Experimental results

composition & method & unit-cell volume [Å³] \\
\hline
CeTe (rock-salt, Fm-3m, Z = 4) & experiment & 256 \\
Ce3B2N4 (Immm, 18 atoms per cell, diffraction) & experiment & 241 \\